DFT results

Experiment gives MoNi4 (I4/m) a resistivity of 48 μΩ cm (298 K). r2SCAN predicts that MoNi4 [I4/m] has a resistivity at 300 K (a) of 38 μΩ cm and a resistivity at 300 K (c) of 26 μΩ cm.
PBEsol + spin-orbit coupling gives Cu2Sb [P4/nmm] a resistivity at 300 K (a) of 8.9 μΩ cm and a resistivity at 300 K (c) of 11 μΩ cm.
r2SCAN predicts that trigonal NZr6 [P-31m] has a resistivity at 300 K (a) of 97 μΩ cm and a resistivity at 300 K (c) of 78 μΩ cm.
r2SCAN gives LaMgZn2In [I-4m2] a resistivity at 300 K (a) of 22 μΩ cm and a resistivity at 300 K (c) of 22 μΩ cm.